Calculations on Gd2GeO5 (space group C2/c) with r²SCAN yield a heat capacity at constant volume (50 K) of 32.0 J/(mol K), a heat capacity at constant volume (100 K) of 75.2 J/(mol K), a heat capacity at constant volume (200 K) of 128.0 J/(mol K), a heat capacity at constant volume (298 K) of 156.0 J/(mol K), a heat capacity at constant volume (600 K) of 185.6 J/(mol K) and a heat capacity at constant volume (1000 K) of 194.4 J/(mol K).
Calculations on Sr4P2O (space group Cmce) with r2SCAN+rVV10 yield a heat capacity at constant volume (50 K) of 61.6 J/(mol K), a heat capacity at constant volume (100 K) of 114.8 J/(mol K), a heat capacity at constant volume (200 K) of 151.9 J/(mol K), a heat capacity at constant volume (298 K) of 163.1 J/(mol K), a heat capacity at constant volume (600 K) of 171.5 J/(mol K) and a heat capacity at constant volume (1000 K) of 173.6 J/(mol K).
Calculations on KNO3-IV with r²SCAN yield a heat capacity at constant volume (50 K) of 35.5 J/(mol K), a heat capacity at constant volume (100 K) of 60.0 J/(mol K), a heat capacity at constant volume (200 K) of 74.0 J/(mol K), a heat capacity at constant volume (298 K) of 84.0 J/(mol K), a heat capacity at constant volume (600 K) of 105.0 J/(mol K) and a heat capacity at constant volume (1000 K) of 116.0 J/(mol K). Measurements on it find a heat capacity of 96.27 J/(mol K) (orthorhombic G0_2 type, 298 K).
With r2SCAN+U, we obtain for TiVF6 (space group R-3) a heat capacity at constant volume (50 K) of 28.0 J/(mol K), a heat capacity at constant volume (100 K) of 76.8 J/(mol K), a heat capacity at constant volume (200 K) of 136.0 J/(mol K), a heat capacity at constant volume (298 K) of 164.0 J/(mol K), a heat capacity at constant volume (600 K) of 188.8 J/(mol K) and a heat capacity at constant volume (1000 K) of 196.0 J/(mol K).
With r²SCAN, we obtain for PbO2 (space group I41/amd) a heat capacity at constant volume (50 K) of 16.2 J/(mol K), a heat capacity at constant volume (100 K) of 32.4 J/(mol K), a heat capacity at constant volume (200 K) of 51.3 J/(mol K), a heat capacity at constant volume (298 K) of 61.2 J/(mol K), a heat capacity at constant volume (600 K) of 70.8 J/(mol K) and a heat capacity at constant volume (1000 K) of 73.2 J/(mol K). Experimentally, PbO2 (β, tetragonal, P42/mnm) has a heat capacity of 64.6 J/(mol K) (298 K).
Calculations on Sr3Al2N4 (space group Pnna) with r²SCAN yield a heat capacity at constant volume (50 K) of 35.1 J/(mol K), a heat capacity at constant volume (100 K) of 81.0 J/(mol K), a heat capacity at constant volume (200 K) of 140.4 J/(mol K), a heat capacity at constant volume (298 K) of 173.7 J/(mol K), a heat capacity at constant volume (600 K) of 208.8 J/(mol K) and a heat capacity at constant volume (1000 K) of 218.7 J/(mol K).
With r²SCAN, we obtain for Na2Gd2MgSi4O12F2 (space group P2_1/c) a heat capacity at constant volume (50 K) of 60 J/(mol K), a heat capacity at constant volume (100 K) of 166 J/(mol K), a heat capacity at constant volume (200 K) of 317 J/(mol K), a heat capacity at constant volume (298 K) of 402 J/(mol K), a heat capacity at constant volume (600 K) of 511 J/(mol K) and a heat capacity at constant volume (1000 K) of 547 J/(mol K).
Calculations on Sb2Te3 (space group C2/m) with r2SCAN+rVV10 yield a heat capacity at constant volume (50 K) of 73.5 J/(mol K), a heat capacity at constant volume (100 K) of 106.0 J/(mol K), a heat capacity at constant volume (200 K) of 119.5 J/(mol K), a heat capacity at constant volume (298 K) of 122.5 J/(mol K), a heat capacity at constant volume (600 K) of 124.0 J/(mol K) and a heat capacity at constant volume (1000 K) of 124.5 J/(mol K). Measurements on Sb2Te3 (R-3m) find a heat capacity of 120 J/(mol K) (single crystal, 300 K, relaxation calorimetry).
With r2SCAN+rVV10, we obtain for CdBe4Te5 (space group I-4m2) a heat capacity at constant volume (50 K) of 75 J/(mol K), a heat capacity at constant volume (100 K) of 129 J/(mol K), a heat capacity at constant volume (200 K) of 188 J/(mol K), a heat capacity at constant volume (298 K) of 216 J/(mol K), a heat capacity at constant volume (600 K) of 240 J/(mol K) and a heat capacity at constant volume (1000 K) of 246 J/(mol K).
Calculations on Sc11Ge10 (space group I4/mmm) with r²SCAN yield a heat capacity at constant volume (50 K) of 128 J/(mol K), a heat capacity at constant volume (100 K) of 319 J/(mol K), a heat capacity at constant volume (200 K) of 454 J/(mol K), a heat capacity at constant volume (298 K) of 491 J/(mol K), a heat capacity at constant volume (600 K) of 514 J/(mol K) and a heat capacity at constant volume (1000 K) of 521 J/(mol K).
With r²SCAN, we obtain for Cs2MgH4 (space group I4/mmm) a heat capacity at constant volume (50 K) of 42.0 J/(mol K), a heat capacity at constant volume (100 K) of 60.9 J/(mol K), a heat capacity at constant volume (200 K) of 84.7 J/(mol K), a heat capacity at constant volume (298 K) of 109.2 J/(mol K), a heat capacity at constant volume (600 K) of 149.1 J/(mol K) and a heat capacity at constant volume (1000 K) of 164.5 J/(mol K).
Calculations on Ag3VTe4 (space group P-43m) with r2SCAN+rVV10 yield a heat capacity at constant volume (50 K) of 92.0 J/(mol K), a heat capacity at constant volume (100 K) of 149.6 J/(mol K), a heat capacity at constant volume (200 K) of 184.0 J/(mol K), a heat capacity at constant volume (298 K) of 192.0 J/(mol K), a heat capacity at constant volume (600 K) of 197.6 J/(mol K) and a heat capacity at constant volume (1000 K) of 199.2 J/(mol K).
Calculations on chalcopyrite MgGeSb2 with r2SCAN+rVV10 yield a heat capacity at constant volume (50 K) of 36.4 J/(mol K), a heat capacity at constant volume (100 K) of 65.2 J/(mol K), a heat capacity at constant volume (200 K) of 88.0 J/(mol K), a heat capacity at constant volume (298 K) of 94.0 J/(mol K), a heat capacity at constant volume (600 K) of 98.4 J/(mol K) and a heat capacity at constant volume (1000 K) of 99.2 J/(mol K).
With r2SCAN+rVV10, we obtain for K4Y3SbSe8 (space group R-3m) a heat capacity at constant volume (50 K) of 158 J/(mol K), a heat capacity at constant volume (100 K) of 301 J/(mol K), a heat capacity at constant volume (200 K) of 370 J/(mol K), a heat capacity at constant volume (298 K) of 386 J/(mol K), a heat capacity at constant volume (600 K) of 395 J/(mol K) and a heat capacity at constant volume (1000 K) of 398 J/(mol K).
With r²SCAN, we obtain for PrZn2Al2 (space group I4/mmm) a heat capacity at constant volume (50 K) of 32.5 J/(mol K), a heat capacity at constant volume (100 K) of 75.0 J/(mol K), a heat capacity at constant volume (200 K) of 107.5 J/(mol K), a heat capacity at constant volume (298 K) of 116.0 J/(mol K), a heat capacity at constant volume (600 K) of 122.5 J/(mol K) and a heat capacity at constant volume (1000 K) of 124.0 J/(mol K).
With r²SCAN, we obtain for Pt2Mo-type VNi2 (space group Immm) a heat capacity at constant volume (50 K) of 9.9 J/(mol K), a heat capacity at constant volume (100 K) of 36.9 J/(mol K), a heat capacity at constant volume (200 K) of 61.2 J/(mol K), a heat capacity at constant volume (298 K) of 68.1 J/(mol K), a heat capacity at constant volume (600 K) of 73.2 J/(mol K) and a heat capacity at constant volume (1000 K) of 74.1 J/(mol K).
With r2SCAN+U, we obtain for orthorhombic TbVO3 a heat capacity at constant volume (50 K) of 13.5 J/(mol K), a heat capacity at constant volume (100 K) of 36.5 J/(mol K), a heat capacity at constant volume (200 K) of 75.5 J/(mol K), a heat capacity at constant volume (298 K) of 96.5 J/(mol K), a heat capacity at constant volume (600 K) of 116.0 J/(mol K) and a heat capacity at constant volume (1000 K) of 121.5 J/(mol K).
With r²SCAN, we obtain for Pt3O4 (space group Pm-3n) a heat capacity at constant volume (50 K) of 28.7 J/(mol K), a heat capacity at constant volume (100 K) of 67.9 J/(mol K), a heat capacity at constant volume (200 K) of 107.1 J/(mol K), a heat capacity at constant volume (298 K) of 130.9 J/(mol K), a heat capacity at constant volume (600 K) of 160.3 J/(mol K) and a heat capacity at constant volume (1000 K) of 168.7 J/(mol K).
Calculations on BaCaMnTe3 (space group Pnma) with r2SCAN+rVV10 yield a heat capacity at constant volume (50 K) of 79.8 J/(mol K), a heat capacity at constant volume (100 K) of 121.8 J/(mol K), a heat capacity at constant volume (200 K) of 141.6 J/(mol K), a heat capacity at constant volume (298 K) of 145.8 J/(mol K), a heat capacity at constant volume (600 K) of 148.8 J/(mol K) and a heat capacity at constant volume (1000 K) of 149.4 J/(mol K).
With r²SCAN, we obtain for MnGaSn (space group I4/mmm) a heat capacity at constant volume (50 K) of 28.2 J/(mol K), a heat capacity at constant volume (100 K) of 54.6 J/(mol K), a heat capacity at constant volume (200 K) of 68.7 J/(mol K), a heat capacity at constant volume (298 K) of 72.0 J/(mol K), a heat capacity at constant volume (600 K) of 74.1 J/(mol K) and a heat capacity at constant volume (1000 K) of 74.7 J/(mol K).
Calculations on half-Heusler LiCdAs (space group F-43m) with r²SCAN yield a heat capacity at constant volume (50 K) of 23.1 J/(mol K), a heat capacity at constant volume (100 K) of 46.5 J/(mol K), a heat capacity at constant volume (200 K) of 64.8 J/(mol K), a heat capacity at constant volume (298 K) of 69.9 J/(mol K), a heat capacity at constant volume (600 K) of 73.5 J/(mol K) and a heat capacity at constant volume (1000 K) of 74.4 J/(mol K).
Calculations on Sr3Ce2PaN6 (space group C2/m) with r²SCAN yield a heat capacity at constant volume (50 K) of 59 J/(mol K), a heat capacity at constant volume (100 K) of 148 J/(mol K), a heat capacity at constant volume (200 K) of 236 J/(mol K), a heat capacity at constant volume (298 K) of 266 J/(mol K), a heat capacity at constant volume (600 K) of 290 J/(mol K) and a heat capacity at constant volume (1000 K) of 296 J/(mol K).
With r2SCAN+rVV10, we obtain for Ba2Mg2As2O (space group P6_3/mmc) a heat capacity at constant volume (50 K) of 53.2 J/(mol K), a heat capacity at constant volume (100 K) of 102.9 J/(mol K), a heat capacity at constant volume (200 K) of 144.9 J/(mol K), a heat capacity at constant volume (298 K) of 159.6 J/(mol K), a heat capacity at constant volume (600 K) of 170.1 J/(mol K) and a heat capacity at constant volume (1000 K) of 172.9 J/(mol K).
Calculations on BiAsO4 (space group P2_1/c) with r²SCAN yield a heat capacity at constant volume (50 K) of 28.2 J/(mol K), a heat capacity at constant volume (100 K) of 58.2 J/(mol K), a heat capacity at constant volume (200 K) of 93.6 J/(mol K), a heat capacity at constant volume (298 K) of 113.4 J/(mol K), a heat capacity at constant volume (600 K) of 137.4 J/(mol K) and a heat capacity at constant volume (1000 K) of 144.6 J/(mol K). Experiment gives BiAsO4 (phase not stated) a heat capacity of 121.12 J/(mol K) (298.15 K).
Calculations on lacroixite (NaAl(PO4)F) with r²SCAN yield a heat capacity at constant volume (50 K) of 12.0 J/(mol K), a heat capacity at constant volume (100 K) of 43.2 J/(mol K), a heat capacity at constant volume (200 K) of 98.4 J/(mol K), a heat capacity at constant volume (298 K) of 131.2 J/(mol K), a heat capacity at constant volume (600 K) of 174.4 J/(mol K) and a heat capacity at constant volume (1000 K) of 189.6 J/(mol K).
Calculations on Na3BN2 (space group P2_1/c) with r²SCAN yield a heat capacity at constant volume (50 K) of 18.6 J/(mol K), a heat capacity at constant volume (100 K) of 59.4 J/(mol K), a heat capacity at constant volume (200 K) of 99.6 J/(mol K), a heat capacity at constant volume (298 K) of 115.8 J/(mol K), a heat capacity at constant volume (600 K) of 135.0 J/(mol K) and a heat capacity at constant volume (1000 K) of 143.4 J/(mol K).
Calculations on HgGaSbTe (space group R3m) with r2SCAN+rVV10 yield a heat capacity at constant volume (50 K) of 48.8 J/(mol K), a heat capacity at constant volume (100 K) of 77.2 J/(mol K), a heat capacity at constant volume (200 K) of 92.8 J/(mol K), a heat capacity at constant volume (298 K) of 96.4 J/(mol K), a heat capacity at constant volume (600 K) of 98.8 J/(mol K) and a heat capacity at constant volume (1000 K) of 99.6 J/(mol K).
Calculations on SrVO3 (space group I4/mcm) with r2SCAN+U yield a heat capacity at constant volume (50 K) of 15.0 J/(mol K), a heat capacity at constant volume (100 K) of 43.5 J/(mol K), a heat capacity at constant volume (200 K) of 81.5 J/(mol K), a heat capacity at constant volume (298 K) of 100.0 J/(mol K), a heat capacity at constant volume (600 K) of 117.5 J/(mol K) and a heat capacity at constant volume (1000 K) of 122.0 J/(mol K).
With r²SCAN, we obtain for Sc2RuAl3 (space group P6_3/mmc) a heat capacity at constant volume (50 K) of 22.8 J/(mol K), a heat capacity at constant volume (100 K) of 71.4 J/(mol K), a heat capacity at constant volume (200 K) of 118.8 J/(mol K), a heat capacity at constant volume (298 K) of 133.8 J/(mol K), a heat capacity at constant volume (600 K) of 145.8 J/(mol K) and a heat capacity at constant volume (1000 K) of 148.2 J/(mol K).
With r2SCAN+rVV10, we obtain for GeSiTe3 (space group P-31m) a heat capacity at constant volume (50 K) of 59.0 J/(mol K), a heat capacity at constant volume (100 K) of 90.5 J/(mol K), a heat capacity at constant volume (200 K) of 111.0 J/(mol K), a heat capacity at constant volume (298 K) of 117.5 J/(mol K), a heat capacity at constant volume (600 K) of 123.0 J/(mol K) and a heat capacity at constant volume (1000 K) of 124.0 J/(mol K).
Calculations on Li2(OH)I (space group Pnma) with r²SCAN yield a heat capacity at constant volume (50 K) of 26.5 J/(mol K), a heat capacity at constant volume (100 K) of 45.0 J/(mol K), a heat capacity at constant volume (200 K) of 73.5 J/(mol K), a heat capacity at constant volume (298 K) of 90.0 J/(mol K), a heat capacity at constant volume (600 K) of 108.0 J/(mol K) and a heat capacity at constant volume (1000 K) of 114.5 J/(mol K).
With r²SCAN, we obtain for Mg4ZrN4 (space group P-1) a heat capacity at constant volume (50 K) of 13.5 J/(mol K), a heat capacity at constant volume (100 K) of 55.8 J/(mol K), a heat capacity at constant volume (200 K) of 129.6 J/(mol K), a heat capacity at constant volume (298 K) of 169.2 J/(mol K), a heat capacity at constant volume (600 K) of 207.9 J/(mol K) and a heat capacity at constant volume (1000 K) of 217.8 J/(mol K).